First-principles data

compound, symmetry, case, theory, remark, result, observed
gamma-MoC, "P6̄m2, No. 187", external pressure of 5 GPa, DFT-PBE, -, average DOS within approximately ±0.2 eV of the Fermi level 0.209 states/eV per atom; mean Fermi speed 5.660 10⁵ m/s, -
zinc-blende InSb, F-43m, -, DFT-PBEsol, -, modulus of rigidity (Hill average) 19.81 GPa; Hill Young's modulus EH 51.44 GPa; C11 60.27 GPa; C12 33.73 GPa; C44 25.91 GPa; maximum zone-centre vibrational frequency of the computational cell 171.2 1/cm, "shear modulus 23 GPa (isotropic average), Young's modulus 61.9 GPa (zincblende, isotropic polycrystal average), C11 66.08 GPa, C12 36.7 GPa (single crystal, 298 K, adiabatic), C44 30.2 GPa (cubic, single crystal, 298 K)"
crystalline RuAl (B₂) at Al-richness level 0.95, -, -, VASP (PBEsol), -, average surface energy 1.52 J m⁻²; fractional area of exposed {100} planes 91.4 %; spread of work function values 12 meV; mean value of the surface stress -1.66 N/m, -
rock-salt AgCl, -, -, DFT-HSE06, -, theoretical E_gap 2.40 eV, band gap 3.29 eV (indirect)
BeO, "P4₂/mnm, No. 136", -, "r2SCAN, of the electrons alone, at long wavelengths", -, refractive index 1.696; birefringence magnitude 0.014, "BeO (P63mc): size of the birefringence 0.014 (single crystal); BeO (bromellite (wurtzite type), P63mc): refractive index 1.719 (at 589 nm)"
PbSb₂Te₄, "R3̄m, No. 166", -, optB86b-vdW, -, ρ_calc 6.95 g/cm3; E_hull (compound itself excluded from the hull) -9 meV atom⁻¹, -
AlNi, "R3̄m, No. 166", +0.8% equibiaxial strain in (0001), DFT-PBE, without LO-TO splitting, highest optical phonon frequency at Γ 338 1/cm, -
ordered Mg₀.₅Cd₀.₅Se, "R3m, No. 160", -, DFT-PBE, -, min. optical phonon freq. at Γ (imag. as negative) 44.11 1/cm, -
Sn₂In₃Li₃Si, "Cc, No. 9", -, DFT-r2SCAN, -, net magnetization 0.00 μB/atom, -
BaAcAgO3, Pmmn, -, DFT-r2SCAN, -, E_form -2.43 eV atom⁻¹, -
YSeF, "Pnma, No. 62", -, r2SCAN+D4, -, E_form -3.23 eV atom⁻¹, -
CuNiTi, "I4mm, No. 107", -, DFT-r2SCAN, -, bulk elastic modulus 175 GPa, -
Ga₃AsBi₂(010), "Imm2, No. 44", 13.0 Å thick film, DFT-PBE, -, theoretical E_gap 0.00 eV, -
Li2CO3, Cmc21, -, r2SCAN0, -, V/N 9.4 Å³ per atom, Li2CO3 (C2/c): volume 9.88 Å³/atom (diffraction)
OsLiP, "P4/nmm, No. 129", -, r2SCAN+rVV10, -, ρ_calc 8.39 g/cm3; cohesion energy 5.05 eV atom⁻¹; D(EF) 0.233 per eV per atom, -
chalcopyrite GaAgTe₂, -, -, PET-OMAD-S (machine-learned potential), -, bulk elastic modulus 46 GPa, bulk modulus 35.7 GPa (chalcopyrite)
sulvanite Cu3NbS4, P-43m, -, r2SCANh, -, E_form -0.76 eV atom⁻¹, -
Cs2Al2Sb2O7, P-3m1, -, r2SCAN+rVV10, -, net magnetization 0.00 μB/atom, -
WBiK₅O₄, "R3̄m, No. 166", -, DFT-r2SCAN, -, net magnetization 0.00 μB/atom, -
rock-salt MgS, "Fm3̄m, No. 225", external pressure of 10 GPa, HSE06@PBE, -, theoretical E_gap 4.13 eV, -
Sn₄RuMg, "I4/mcm, No. 140", -, DFT-PBE, -, bulk elastic modulus 74 GPa, -
HgTl₂Te₂, "Ibam, No. 72", -, r2SCAN+rVV10, -, V/N 35.2 Å³ per atom, -
Ga₃Mo₂Hf₃H, "P6₃/mcm, No. 193", -, DFT-PBEsol, -, "mean linear thermal expansion coefficient at 300 K (full QHA, PBEsol) 10.4 ppm/°C; magnitude ratio of negative to positive mode contributions to the CTE at 300 K (PBEsol) 0.0 %", -
TiTaRu2, P4/mmm, -, DFT-PBEsol, -, bulk elastic modulus 251 GPa, -
Zn₂MgO₃, "I4̄m2, No. 119", -, DFT-PBEsol, -, V/N 11.8 Å³ per atom, -
ScInN2, P4/mmm, +2.4% shear strain between [001] and [110], PBE0, -, theoretical E_gap 2.38 eV, -
SnBiAu₂, "P6̄m2, No. 187", -, DFT-PBE, -, E_form -0.10 eV atom⁻¹, -
B2 BePd, "Pm3̄m, No. 221", -, PET-OMAD-S (machine-learned potential), -, modulus of rigidity (Hill average) 66.63 GPa; Hill Young's modulus EH 177.3 GPa; C11 239.0 GPa; C12 142.2 GPa; C44 82.56 GPa; ν_VRH 0.331, -
DyZnSn, P63/mmc, -, "a learned potential, Reuss's bound at 300 K, on a structure that the potential relaxed and DFT didn't", -, Reuss bulk modulus at 300 K from a machine-learning interatomic potential 67.8 GPa, -
Ir₃ScB₂, "P6/mmm, No. 191", -, DFT-r2SCAN, -, ρ_calc 13.85 g/cm3; cohesion energy 6.98 eV atom⁻¹; D(EF) 0.15 per eV per atom, -
V₂BeSiO₈, "C2, No. 5", -, DFT-r2SCAN, -, ρ_calc 2.17 g/cm3; E_hull (compound itself excluded from the hull) 31 meV atom⁻¹; cohesion energy 6.05 eV atom⁻¹, -
AgLaBaTe₃, "Cmcm, No. 63", -, DFT-r2SCAN, -, V/N 35.0 Å³ per atom, -